Crystal  Space group  Case  Method  Result  measured
RbSrSb  P6₃/mmc, hexagonal  -  LDA  elastic constant C33 48.57 GPa; elastic constant C44 24.63 GPa; Poisson's ratio (Hill average) 0.218; longitudinal speed of sound in a polycrystal 3.543 km/s; transverse speed of sound in a polycrystal 2.128 km/s; elastic Debye temperature 216.1 K  -
Pt₃Pd  P6₃/mmc, hexagonal  -  GGA-PBEsol  elastic constant C33 374.8 GPa; elastic constant C44 30.80 GPa; Poisson's ratio (Hill average) 0.392; longitudinal speed of sound in a polycrystal 4.250 km/s; transverse speed of sound in a polycrystal 1.794 km/s; elastic Debye temperature 245.1 K  -
Zr₃NbIn₂C₂  P3m1, trigonal  -  r²SCAN  elastic constant C33 234.7 GPa; elastic constant C44 89.72 GPa; Poisson's ratio (Hill average) 0.232; longitudinal speed of sound in a polycrystal 5.832 km/s; transverse speed of sound in a polycrystal 3.443 km/s; elastic Debye temperature 435.9 K  -
gamma-Ni₂SiO₄  -  -  AM05  elastic constant C33 347 GPa; elastic constant C44 83.0 GPa; elastic constant C66 83.0 GPa  C44 = 106 GPa (single crystal, 293 K, Brillouin spectroscopy)
bismuthinite (Bi₂S₃)  Pnma, orthorhombic  -  optB86b-vdW  elastic constant C33 68.8 GPa; elastic constant C44 32.9 GPa; elastic constant C66 9.6 GPa  -
Cs₂AgBiCl₆ double perovskite  Fm-3m, cubic  -  PBE0  elastic constant C33 37.1 GPa; elastic constant C44 7.8 GPa; elastic constant C66 7.8 GPa  C44 = 8.55 GPa (single crystal, 293 K, Brillouin light scattering)
CaPdZnGa₂  I-4m2, tetragonal  -  GGA-PBEsol  elastic constant C33 116.5 GPa; elastic constant C44 26.84 GPa; Drude plasma energy (mean over directions) 6.280 eV; Drude plasma energy (in the basal plane) 6.231 eV; Drude plasma energy (along c) 6.377 eV; resistivity times mean free path, ρλ (mean over directions) 9.906 10⁻¹⁶ Ω m²  -
cubic Mg₂Ge  -  -  PBE+D3  elastic constant C33 117 GPa; elastic constant C44 47.0 GPa; elastic constant C66 47.0 GPa  C44 = 47 GPa (single crystal, 298 K, adiabatic)
RuRh3Al4  P4/mmm  -  HSE06  elastic constant C33 415.9 GPa; elastic constant C44 120.5 GPa; Poisson's ratio (Hill average) 0.253; longitudinal speed of sound in a polycrystal 6.910 km/s; transverse speed of sound in a polycrystal 3.974 km/s; elastic Debye temperature 557.6 K  -
cubic NbC  -  -  r2SCAN+D3  elastic constant C33 704 GPa; elastic constant C44 185 GPa; elastic constant C66 185 GPa  C44 = 150 GPa (rock salt, single crystal)
ordered MoPtSe₃.₅Te₀.₅  P3m1, trigonal  -  rVV10  elastic constant C33 36.84 GPa; elastic constant C44 13.24 GPa; Poisson's ratio (Hill average) 0.295  -
Zr2TiNbGe2  P-4m2  -  GGA-PBEsol  elastic constant C33 306.9 GPa; elastic constant C44 89.18 GPa; Drude plasma energy (mean over directions) 3.548 eV; Drude plasma energy (in the basal plane) 3.791 eV; Drude plasma energy (along c) 3.002 eV; resistivity times mean free path, ρλ (mean over directions) 15.77 10⁻¹⁶ Ω m²  -
chalcopyrite CuGaS2  I-42d  -  MS2  elastic constant C33 116 GPa; elastic constant C44 50.3 GPa; elastic constant C66 51.0 GPa  -
Co₂PtAl₄  R-3m, rhombohedral  -  r²SCAN  elastic constant C33 287.0 GPa; elastic constant C44 96.01 GPa; Poisson's ratio (Hill average) 0.246; longitudinal speed of sound in a polycrystal 6.364 km/s; transverse speed of sound in a polycrystal 3.694 km/s; elastic Debye temperature 513.5 K  -
ScAgTe₂  P-42₁m, tetragonal  -  GGA-PBEsol  elastic constant C33 71.52 GPa; elastic constant C44 33.89 GPa; Poisson's ratio (Hill average) 0.295; longitudinal speed of sound in a polycrystal 3.627 km/s; transverse speed of sound in a polycrystal 1.956 km/s; elastic Debye temperature 221.1 K  -
TiCu₃S₄  I-42m, tetragonal  -  GGA-PBEsol  elastic constant C33 107.4 GPa; elastic constant C44 14.94 GPa; Poisson's ratio (Hill average) 0.444; longitudinal speed of sound in a polycrystal 4.983 km/s; transverse speed of sound in a polycrystal 1.580 km/s; elastic Debye temperature 204.9 K  -
Rh₂Cu₃  R-3m, rhombohedral  -  HSE03  elastic constant C33 282.5 GPa; elastic constant C44 61.53 GPa; Poisson's ratio (Hill average) 0.301; longitudinal speed of sound in a polycrystal 5.267 km/s; transverse speed of sound in a polycrystal 2.808 km/s; elastic Debye temperature 399.6 K  -
Nb₂Rh₂InSb  I-42d, tetragonal  -  GGA-PBEsol  elastic constant C33 254.4 GPa; elastic constant C44 68.14 GPa; Poisson's ratio (Hill average) 0.328; longitudinal speed of sound in a polycrystal 5.343 km/s; transverse speed of sound in a polycrystal 2.703 km/s; elastic Debye temperature 337.2 K  -
LaRu₄Sb₁₂  Im-3, cubic  -  BEEF-vdW  elastic constant C33 175 GPa; elastic constant C44 37.0 GPa; elastic constant C66 37.0 GPa  -
Zr3MoCu2  P4/mmm  -  GGA-PBEsol  elastic constant C33 159.3 GPa; elastic constant C44 44.47 GPa; Drude plasma energy (mean over directions) 3.912 eV; Drude plasma energy (in the basal plane) 4.130 eV; Drude plasma energy (along c) 3.437 eV; resistivity times mean free path, ρλ (mean over directions) 11.59 10⁻¹⁶ Ω m²  -
SrMgAu₂Si₂  P-3m1, trigonal  -  HSE06  elastic constant C33 92.49 GPa; elastic constant C44 32.99 GPa; Poisson's ratio (Hill average) 0.269; longitudinal speed of sound in a polycrystal 4.207 km/s; transverse speed of sound in a polycrystal 2.366 km/s; elastic Debye temperature 287.3 K  -
LaPd₂Al₃  P6/mmm, hexagonal  -  GGA-PBEsol  elastic constant C33 215.3 GPa; elastic constant C44 59.71 GPa; Poisson's ratio (Hill average) 0.285; longitudinal speed of sound in a polycrystal 5.409 km/s; transverse speed of sound in a polycrystal 2.965 km/s; elastic Debye temperature 374.1 K  -
GaB₃N₃As  P3m1, trigonal  -  GGA-PBEsol  elastic constant C33 588.5 GPa; elastic constant C44 123.8 GPa; Poisson's ratio (Hill average) 0.276; Vickers hardness (empirical estimate) 17.16 GPa; longitudinal speed of sound in a polycrystal 8.579 km/s; transverse speed of sound in a polycrystal 4.770 km/s  -
Sc₄GaC₂Bi  P-6m2, hexagonal  cell parameters taken from Sc₄GaC₂Sb  HSE06  elastic constant C33 213.0 GPa; elastic constant C44 59.83 GPa; Poisson's ratio (Hill average) 0.233; longitudinal speed of sound in a polycrystal 5.955 km/s; transverse speed of sound in a polycrystal 3.512 km/s; elastic Debye temperature 445.9 K  -
ScTiO  P4/nmm, tetragonal  -  HSE06  elastic constant C33 205.6 GPa; elastic constant C44 122.1 GPa; Poisson's ratio (Hill average) 0.277; longitudinal speed of sound in a polycrystal 7.721 km/s; transverse speed of sound in a polycrystal 4.286 km/s; elastic Debye temperature 601.9 K  -
NaTl-type LiIn  -  -  revPBE+D3  elastic constant C33 46.3 GPa; elastic constant C44 36.3 GPa; elastic constant C66 36.3 GPa  C44 = 26.66 GPa (single crystal, 293 K, ultrasonic)
AgNaCu2Se2  P-3m1  -  GGA-PBEsol  elastic constant C33 48.99 GPa; elastic constant C44 13.87 GPa; Poisson's ratio (Hill average) 0.361; longitudinal speed of sound in a polycrystal 3.446 km/s; transverse speed of sound in a polycrystal 1.607 km/s; elastic Debye temperature 204.4 K  -
ordered Rb₀.₅K₂.₅As  P3m1, trigonal  -  r²SCAN  elastic constant C33 31.25 GPa; elastic constant C44 5.20 GPa; Poisson's ratio (Hill average) 0.285; longitudinal speed of sound in a polycrystal 3.202 km/s; transverse speed of sound in a polycrystal 1.756 km/s; elastic Debye temperature 173.2 K  -
La₁₂Sn₃Al  P4/mmm, tetragonal  -  HSE06  elastic constant C33 67.21 GPa; elastic constant C44 30.09 GPa; Poisson's ratio (Hill average) 0.258; longitudinal speed of sound in a polycrystal 3.369 km/s; transverse speed of sound in a polycrystal 1.925 km/s; elastic Debye temperature 200.4 K  -
Pt  -  -  revTPSS  elastic constant C33 357 GPa; elastic constant C44 77.6 GPa; elastic constant C66 77.6 GPa  C44 = 76 GPa (fcc)
CaSr3Pd  I4mm  -  GGA-PBEsol  elastic constant C33 24.80 GPa; elastic constant C44 10.46 GPa; Poisson's ratio (Hill average) 0.236; longitudinal speed of sound in a polycrystal 3.182 km/s; transverse speed of sound in a polycrystal 1.871 km/s; elastic Debye temperature 178.4 K  -
YGaGe  P6₃/mmc, hexagonal  -  GGA-PBEsol  elastic constant C33 120.5 GPa; elastic constant C44 59.93 GPa; Poisson's ratio (Hill average) 0.306; longitudinal speed of sound in a polycrystal 4.451 km/s; transverse speed of sound in a polycrystal 2.351 km/s; elastic Debye temperature 288.6 K  -